Computed values

Task: estimate the r2SCAN+rVV10 result for IrCl4F6 (P21/c, #14).
Answer: elastic constant (C44) 2.5 GPa, elastic constant (C55) 8.9 GPa, elastic constant (C66) 4.9 GPa, elastic constant (C15) -6.4 GPa, elastic constant (C25) 1.4 GPa and elastic constant (C35) -0.9 GPa

Task: estimate the HSE06 result for V2MoS4Se2 (P3m1, #156) (remark: doubtful: it includes the strain energy of another functional's geometry).
Answer: formation energy -0.91 eV per atom

Task: estimate the r2SCAN+rVV10 result for TaTeSe (P21/m, #11).
Answer: elastic constant (C11) 107 GPa, elastic constant (C12) 20.7 GPa, elastic constant (C13) 19.4 GPa, elastic constant (C22) 112 GPa, elastic constant (C23) 13.2 GPa and elastic constant (C33) 34.3 GPa

Q: What does r2SCAN give for WPt12Cu3 (P4/mmm, #123)?
A: The states at Fermi level with spin-orbit coupling is 0.76 per eV per atom and the cohesive energy with spin-orbit coupling is 5.23 eV/atom.

As measured, FeBO3 (R-3c) has a linear thermal expansion coefficient of 8 10⁻⁶/K (powder, 295 to 903 K, high-temperature X-ray diffraction).
Q: What does r2SCAN+U, quasi-harmonic to first order give for calcite-type FeBO3 (R-3c)?
A: The thermal expansion along c at 300 K by r2SCAN+U is 12.5 10⁻⁶/K.

Q: What does r2SCAN+U+rVV10 give for Rb4FeTeCl12 (P4/mmm, #123)?
A: The electrons per atom (filled shells, Rb 4p) is 6.0, the band centre from the Fermi level (filled shells, Rb 4p) is -9.02 eV, the electrons per atom (filled shells, Fe 3d) is 5.8, the band centre from the Fermi level (filled shells, Fe 3d) is -5.75 eV, the electrons per atom (filled shells, Te 5s) is 1.8 and the band centre from the Fermi level (filled shells, Te 5s) is -11.66 eV.

Q: What does r2SCAN with HSE06 band edges give for interstitial O in BaMg(CO3)2 (R-3) (remark: further charges may be stable)?
A: The zero phonon line (electron capture at charge 0) is 3.65 eV and the relaxation energy (electron capture at charge 0) is 4.16 eV.

Q: What does r2SCAN give for CaAg6In6 (Immm, #71)?
A: The field gradient Vzz (Ca) is -0.39 ×10²¹ V/m², the field gradient's asymmetry (Ca) is 0.20, the quadrupole coupling size (Ca) is 0.388 MHz and the highest NQR line (Ca) is 0.083 MHz.

Q: What does HSE06 give for the tetragonal AlGaAs2(112) [zincblende (110)]/tetragonal CdSiAs2(110) heterojunction, lattice match 3 (remark: not checked against measurements)?
A: The valence offset (film less substrate) is -0.09 eV and the conduction offset (film less substrate) is 0.22 eV.

Task: estimate the r2SCAN+rVV10 result for Be4SnS4 (P-3m1, #164).
Answer: density 2.79 g/cm³, energy above competing phases 232 meV/atom, cohesive energy 4.35 eV/atom and states at Fermi level 0.10 per eV per atom

Q: What does r2SCAN give for Li3LaBi2 (P-3m1, #164)?
A: The bulk over shear modulus is 1.36, the longitudinal sound speed is 3.45 km/s, the transverse sound speed is 2.10 km/s, the mean sound speed is 2.32 km/s, the Debye temperature is 238 K and the minimum lattice thermal conductivity is 0.50 W/(m K).

Q: What does r2SCAN give for Sr3Zn2Si3 (Cmcm, #63)?
A: The electrons per atom (filled shells, Zn 3d) is 10, the band centre from the Fermi level (filled shells, Zn 3d) is -7.88 eV, the electrons per atom (filled shells, Si 3p) is 3.9 and the band centre from the Fermi level (filled shells, Si 3p) is -2.43 eV.

Task: estimate the r2SCAN+rVV10 with HSE06 band edges result for a substitutional Y impurity at the Th site (Y_{Th}) in thorium nitride bromide (P4/nmm, #129) (in the growth limit that most favours this defect) (remark: further charges may be stable).
Answer: formation energy with Fermi level in mid gap 0.42 eV

Task: estimate the r2SCAN result for Ti2NbGe (P4/mmm, #123).
Answer: interband ε2 (0.5 eV) 53, interband ε2 (0.75 eV) 52, interband ε2 (1 eV) 36, interband ε2 (1.25 eV) 30, interband ε2 (1.5 eV) 27 and interband ε2 (2 eV) 26

Task: estimate the r2SCAN result for IrZn (C2/m, #12).
Answer: bulk modulus 215 GPa

Q: What does r2SCAN+U give for IrV2O6 (P-31m, #162)?
A: The volume is 9.8 Å³ per atom.

Task: estimate the r2SCAN result for PtCd2Ga (P63/mmc, #194).
Answer: states at Fermi level with spin-orbit coupling 0.19 per eV per atom

Q: What does r2SCAN+rVV10 give for Fm-3m Pt(100) on Fm-3m Cu(100)?
A: The work of separation is 4.10 J/m², the shortest distance across is 2.43 Å and the contact potential is 1.21 eV.

Task: estimate the r2SCAN+U result for Ag3Ni2RhO6 (C2/m).
Answer: states at the Fermi level per eV per atom of its element (Ag 4d) 0.12, states at the Fermi level per eV per atom of its element (Ni 3d) 0.20, states at the Fermi level per eV per atom of its element (Rh 4d) 1.18 and states at the Fermi level per eV per atom of its element (O 2p) 0.32

Task: estimate the r2SCAN+rVV10 result for CaY2Te3 (Immm, #71).
Answer: mean Bader basin volume (Ca) 14.3 Å³, mean Bader basin volume (Y) 17.5 Å³ and mean Bader basin volume (Te) 42.8 Å³

Task: estimate the BEEF-vdW result for TaRh (P4/mmm, #123).
Answer: lowest optical phonon at the zone centre (negative if imaginary) 134.1 cm⁻¹

Q: What does r2SCAN+U give for Mn(PO4)F (P-1)?
A: The theoretical least direct gap is 0.88 eV.

Task: estimate the HSE06 result for an Al–Co defect pair (Al_{Si}–Co_{i}) in diamond cubic silicon.
Answer: binding energy (positive if they attract) (Al_Si(-1) + Co_i(+1) → Al_Si–Co_i(0)) 0.67 eV

Task: estimate the Boltzmann equation in PET-MAD, on a structure that the potential relaxed and DFT didn't result for Cs4Mg7In2Sn2Sb12 (P23, #195) (temperature: 300).
Answer: mean lattice thermal conductivity at 300 K by the Boltzmann equation in a learned potential 0.20 W/(m K), lattice thermal conductivity in its best direction at 300 K by the Boltzmann equation in a learned potential 0.20 W/(m K), lattice thermal conductivity in its worst direction at 300 K by the Boltzmann equation in a learned potential 0.20 W/(m K), ratio of the best direction's lattice thermal conductivity to the worst's at 300 K by the Boltzmann equation in a learned potential 1.00, mean lattice thermal conductivity with one isotope of each element at 300 K by the Boltzmann equation in a learned potential 0.20 W/(m K) and mean width of the phonons, as a share of their frequency, at 300 K by the Boltzmann equation in a learned potential 7.44 %